Laboratory data

## Er (P63/mmc, 2 atoms per cell, diffraction)
Measured results
cell volume V: 61.28 Å³

## H5C3N5O (P21/c, Z = 4, diffraction)
Measured results
cell volume V: 531.4 Å³

## CaI2 (P-3m1, 3 atoms per cell, diffraction)
Measured results
cell volume V: 121 Å³

## ZrP2O7 (Pbca, 40 atoms per cell, diffraction)
Measured results
cell volume V: 560.5 Å³

## K2PaF7 (C2/c, 40 atoms per cell, 100 K, diffraction)
Measured results
cell volume V: 606.1 Å³

## KH9C6O8 (P21, Z = 2, 296 K, diffraction)
Measured results
cell volume V: 443 Å³

## ErI3 (R-3, hexagonal axes, Z = 6)
Measured results
cell volume V: 981.7 Å³

## TlSb5S8 (Pc, Z = 4, diffraction)
Measured results
cell volume V: 1424 Å³